Compound & Space group & Case & Method & Calculated minimum direct band gap [eV] & measured \\
\hline
BaNiF$_6$ & R-3m & - & r2SCAN+rVV10 & 2.209 & - \\
AlN & F-43m & +1.5% [111] uniaxial strain, lateral dimensions fixed & QSGW & 6.619 & AlN (F-43m): smallest direct gap = 5.93 eV (film, spectroscopic ellipsometry) \\